orthorhombic In₂GaSb₃ in Imm2, orthorhombic was studied in M06-SX, where its calculated min. direct gap equals 0.428 eV. Within r2SCAN+U, orthorhombic manganese sulphate (001) in Cmcm, orthorhombic (a half-occupied layer of Mn termination above O) is found to have a surface energy per unit area of 0.7 J/m2. monoclinic Pd₈CuIn₂ in C2/m, monoclinic was studied in r²SCAN, where its V/N equals 16 Å3/atom. tetragonal CrNbO₅ in P4/n, tetragonal was studied in r2SCAN+U+rVV10, where its maximum atomic magnetic moment μ_max equals 0.85 Bohr magnetons, its spontaneous magnetization equals 0.13 T, its absolute spin polarisation at the Fermi level equals 100 % and its energy by which FM order is favored over the best competing order equals 11 meV per magnetic atom. tetragonal BaAl₂SnO₆ in P4/mmm, tetragonal (at a pressure of 12 GPa) was studied in BEEF-vdW, where its V/N equals 10 Å3/atom. tetragonal Ti₂PdAu in P4/mmm, tetragonal was studied in r²SCAN, where its DOS at EF with SOC equals 0.78 per eV per atom. monoclinic Sc₂Mo₄Ni₃C₃ in C2/c, monoclinic was studied in r²SCAN, where its avg. Bader vol. (Sc) equals 10.5 Å^3, its avg. Bader vol. (Mo) equals 13.6 Å^3, its avg. Bader vol. (Ni) equals 15.9 Å^3 and its avg. Bader vol. (C) equals 10.5 Å^3. Within HSE, a S-vacancy complex in diamond-cubic germanium in Fd-3m, cubic is found to have a (+/0) defect level above the top of the valence band of 0.02 eV, a (+/0) defect level below the bottom of the conduction band of 0.73 eV, a (0/-) defect level above the top of the valence band of 0.27 eV, a (0/-) defect level below the bottom of the conduction band of 0.48 eV, a (-/2-) defect level above the top of the valence band of 0.47 eV and a (-/2-) defect level below the bottom of the conduction band of 0.28 eV. Within r2SCAN+SOC, hole-type charge carriers in monoclinic Rb₆AlSb₃ in P2₁/m, monoclinic (remark: The undoped crystal's own electrons and holes change the coefficient by 10 μV/K or more up to 10¹⁸ per cm³ at 600 K and up to 10¹⁹ at 900 K, and the second set's often at heavier doping and lower temperature too. Those values, of which some even have their sign reversed, hang on the gap, and on giving electrons and holes the same relaxation time. r2SCAN usually makes a gap too narrow. HSE06 gives these bands a gap of 0.89 eV) is found to have a Seebeck coefficient (1e+18 cm⁻³ doping, 300 K) of 550 μV K⁻¹, a Seebeck coefficient (1e+19 cm⁻³ doping, 300 K) of 354 μV K⁻¹ and a Seebeck coefficient (1e+20 cm⁻³ doping, 300 K) of 167 μV K⁻¹. Within r2SCAN+U, CoCrO4 in Pnma is found to have a hole eff. mass (b direction) of 1.6 mₑ and a hole effective mass along [001] of 3.9 mₑ. hexagonal elemental nitrogen in P6₃/mmc, hexagonal was studied in G0W0+BSE, where its binding energy of the first direct exciton equals 6.220 eV, its spectral position of the lowest-energy bright exciton equals 12.18 eV and its BSE refractive index at 589 nm equals 1.290. As measured, N2 (solid) has a refractive index of 1.22 (4 K). Within r²SCAN, orthorhombic Au₅Ga in Cmmm, orthorhombic is found to have a density of states at the Fermi level of 0.28 per eV per atom. N-site O complexed with B-site C in c-boron nitride was studied in HSE (remark: C_B–O_N(-3) has rearranged away from the named sites; some electrons of C_B–O_N(-3) may be the host's own), where its Eb (C_B⁻ + O_N⁻ + e⁻ → (C_B-O_N)³⁻, positive if bound) equals 2.16 eV. Within r²SCAN, Fe2AlB2 in Cmmm is found to have an average linear thermal expansivity at T = 300 K of 7.2 ppm/K, an average linear CTE (300–1000 K) of 8.7 ppm/K, a coefficient of thermal expansion at 300 K in the full quasiharmonic approximation of 7.4 ppm/K, a thermal expansivity due to electrons of -0.1 ppm/K, a thermodynamic Gruneisen parameter (300 K) of 1.45 and a thermal pressure coefficient at 300 K of 4.8 MPa/K. In the lab, Fe2AlB2 (Cmmm) shows a linear thermal expansion coefficient of 13.5 10⁻⁶/K (polycrystal, 295 to 1348 K, dilatometry). tetragonal SrNiSiN in P4/nmm, tetragonal was studied in r²SCAN, where its interband part of Im ε(ω) at a photon energy of 0.5 eV equals 39, its interband part of Im ε(ω) at a photon energy of 0.75 eV equals 15, its interband part of Im ε(ω) at a photon energy of 1 eV equals 7.9, its interband part of Im ε(ω) at a photon energy of 1.25 eV equals 7.4, its interband part of Im ε(ω) at a photon energy of 1.5 eV equals 6.7 and its interband part of Im ε(ω) at a photon energy of 2 eV equals 6.7. Within r2SCAN+rVV10, triclinic C₁₂H₁₂N₂O₃S in P-1, triclinic is found to have an elastic constant C11 of 22.7 GPa, an elastic constant C12 of 7.7 GPa, an elastic constant C13 of 9.2 GPa, an elastic constant C22 of 19.2 GPa, an elastic constant C23 of 12.3 GPa and an elastic constant C33 of 24.4 GPa.